Within r2SCAN+D4, monoclinic Li$_4$CdN$_2$ (#12) (+2.4% biaxial (0001) strain at constant perpendicular cell length) is found to have a calculated band gap of 1.02 eV.
monoclinic PbNb$_2$O$_6$ (#12) was studied in r²SCAN, where its m$_e$* equals 1.01 mₑ.
monoclinic TaNi$_2$Te$_3$ (#11) was studied in r2SCAN+rVV10, where its G equals 19.9 GPa, its modulus of elasticity equals 50.7 GPa, its Poisson's ratio ν equals 0.27, its crystallographic density D$_x$ equals 8.28 g/cm³, its inverse volume compressibility equals 30.8 GPa and its A$_U$ equals 2.8.
In experiments on unstrained Si3N4 (cubic spinel, Fd-3m), the band gap is 4.8 eV (powder, soft X-ray absorption and emission spectroscopy). Within GGA-PBEsol, β-Si3N4 (P63/m) (+3.38% shear strain between [0001] and [11-20]) is found to have a calculated band gap of 4.19 eV.
tetragonal Ga$_2$GeSb (#122) was studied in r2SCAN+rVV10, where its Bader volume averaged over Ga sites equals 20.4 Å³, its Bader volume averaged over Ge sites equals 26.2 Å³ and its Bader volume averaged over Sb sites equals 34.8 Å³.
orthorhombic RbPO$_3$ (#63) was studied in r²SCAN, where its average QTAIM charge of Rb equals 0.91 e, its average QTAIM charge of P equals 3.88 e and its average QTAIM charge of O equals -1.60 e.
triclinic V$_5$S$_8$ (#2) was studied in r²SCAN, where its stiffness coefficient c$_{11}$ equals 130 GPa, its stiffness coefficient c$_{12}$ equals 33.1 GPa, its stiffness coefficient c$_{13}$ equals 34.1 GPa, its stiffness coefficient c$_{22}$ equals 127 GPa, its stiffness coefficient c$_{23}$ equals 28.4 GPa and its stiffness coefficient c$_{33}$ equals 134 GPa.
monoclinic Fe$_6$Ga$_5$ (#12) was studied in r²SCAN, where its stiffness coefficient c$_{11}$ equals 250 GPa, its stiffness coefficient c$_{12}$ equals 98.0 GPa, its stiffness coefficient c$_{13}$ equals 81.3 GPa, its stiffness coefficient c$_{22}$ equals 199 GPa, its stiffness coefficient c$_{23}$ equals 99.6 GPa and its stiffness coefficient c$_{33}$ equals 211 GPa.